Computed values

chromium tantalum oxide CrTa2O6 [C2/m, No. 12]; r2SCAN+U; unsigned quadrupole coupling constant (QCC) of Ta 1292 MHz; highest nuclear quadrupole resonance frequency of tantalum 253 MHz
sodium nickel rhodium sulfide Na2NiRh2S6 [C2/m, No. 12]; DFT-r2SCAN; energy spacing of the two uppermost valence bands 0.07 eV
Hf5Ga [Cmmm]; DFT-r2SCAN; DOS(E_F) (with SOC) 1.00 per eV per atom
Nb4N5 [I4/m], at 600 K; DFT-r2SCAN (remark: metallic, and in good metals electrons carry most of the heat; by r2SCAN, their part is 6.7 W/(m K) at 300 K; the lattice part leaves out scattering by electrons, so may be too high); κ_L 6.8 W/m-K; lattice contribution to thermal conductivity in the isotopically pure limit 6.8 W/m-K; phonon thermal conductivity for a grain size of 100 nm 4.7 W/m-K; phononic thermal diffusivity 2.0 mm²/s; isochoric volumetric heat capacity 3.40 MJ/(m³ K); mode-heat-capacity-weighted average anharmonic linewidth as a percentage of frequency 2.2
niobium cobalt germanide Nb2Co3Ge [P63/mmc, No. 194]; DFT-r2SCAN; imaginary dielectric function ε_2 (interband only) at 0.5 eV 62; imaginary dielectric function ε_2 (interband only) at 0.75 eV 59; imaginary dielectric function ε_2 (interband only) at 1 eV 49; imaginary dielectric function ε_2 (interband only) at 1.25 eV 45; imaginary dielectric function ε_2 (interband only) at 1.5 eV 34; imaginary dielectric function ε_2 (interband only) at 2 eV 24
Mg8B5N10I [Imma, No. 74], vacancy on the boron sublattice, Wyck. 8h, x/a = 0, y/b = 0.11, z/c = 0.1; r2SCAN with HSE06 band edges; trap level E_t − E_v (3+/2+) 0.42 eV; trap depth E_c − E_t (3+/2+) 3.51 eV; trap level E_t − E_v (2+/+) 2.08 eV; trap depth E_c − E_t (2+/+) 1.85 eV; trap level E_t − E_v (+/0) 2.52 eV; trap depth E_c − E_t (+/0) 1.41 eV
AuPS4 [P-1, No. 2]; r2SCAN + SOC (remark: The undoped crystal's own electrons and holes change the coefficient by 10 μV/K or more up to 10¹⁸ per cm³ at 900 K, and the second set's often at heavier doping and lower temperature too. Those values hang on the gap, and on giving electrons and holes the same relaxation time. r2SCAN usually makes a gap too narrow. HSE06 gives these bands a gap of 1.90 eV); intrinsic S(600 K) along the σ_max axis -402 uV/K; intrinsic S(900 K) along the σ_max axis -209 uV/K; Seebeck coefficient S of the undoped material at 600 K along the axis of second-highest conductivity -139 uV/K; Seebeck coefficient S of the undoped material at 900 K along the axis of second-highest conductivity -54 uV/K; zero-doping Seebeck coefficient at 600 K in the third most conductive principal direction 746 uV/K; zero-doping Seebeck coefficient at 900 K in the third most conductive principal direction 535 uV/K
beta-NiMn; r2SCAN-L; atomic volume 12 Å³ per atom [experiment: volume 13.23 Å³/atom (diffraction)]
titanium monosulfide [P-6m2, No. 187]; DFT-r2SCAN; ΔH_f -1.7 eV per atom [experiment: TiS (P63/mmc): formation enthalpy -65 kcal/mol (298 K)]
scandium zinc silicide Sc2ZnSi2 [P4/mbm, No. 127]; DFT-r2SCAN; V_zz(Sc) -2.09 ×10²¹ V/m²; asymmetry parameter η of the Sc EFG tensor 0.97; unsigned quadrupole coupling constant (QCC) of Sc 11.1 MHz; highest nuclear quadrupole resonance frequency of scandium 2.14 MHz; V_zz(Zn) -0.90 ×10²¹ V/m²; asymmetry parameter η of the Zn EFG tensor 0.00
tantalum iron phosphide Ta6FeP2 [P-62m, No. 189], under +2.25% shear between [1-100] and [11-20]; DFT-HSE06; density of electronic states g(E) within roughly 0.2 eV on either side of the Fermi level 0.545 states/eV per atom; total energy per atom referenced to zero strain 2.600 meV per atom; shear stress 2.416 GPa
Pt-Zn-Bi compound PtZnBi [F-43m, No. 216]; DFT-r2SCAN; imaginary dielectric function ε_2 (interband only) at 0.5 eV 64; imaginary dielectric function ε_2 (interband only) at 0.75 eV 25; imaginary dielectric function ε_2 (interband only) at 1 eV 13; imaginary dielectric function ε_2 (interband only) at 1.25 eV 10; imaginary dielectric function ε_2 (interband only) at 1.5 eV 13; imaginary dielectric function ε_2 (interband only) at 2 eV 18
thallium gallium diselenide [I4/mcm, No. 140]; r2SCAN + SOC (remark: The undoped crystal's own electrons and holes change the coefficient by 10 μV/K or more up to 10¹⁸ per cm³ at 600 K and up to 10¹⁹ at 900 K, and the second set's often at heavier doping and lower temperature too. Those values hang on the gap, and on giving electrons and holes the same relaxation time. r2SCAN usually makes a gap too narrow. HSE06 gives these bands a gap of 0.73 eV); undoped electrical conductivity over relaxation time at 300 K 3.4e-05 ×10¹⁸ per Ω m s; undoped electrical conductivity over relaxation time at 600 K 0.020 ×10¹⁸ per Ω m s; undoped electrical conductivity over relaxation time at 900 K 0.22 ×10¹⁸ per Ω m s
Ba3Mn2TiO9 [P63/mmc]; r2SCAN+U and HSE06; ν of the strongest IR band 262 cm⁻¹; integrated molar absorption coefficient of the strongest IR band 6390 km/mol; sum of IR intensities 22523 km/mol; frequency of the highest polar LO mode 706 cm⁻¹
AlHSe [Pnnm, No. 58]; DFT-HSE06; computed E_gap 4.1 eV
SiP [C2/m]; r2SCAN+rVV10; ΔH_f -0.2 eV per atom [experiment: SiP (Cmc21): formation enthalpy -15 kcal/mol, or -0.325 eV/atom]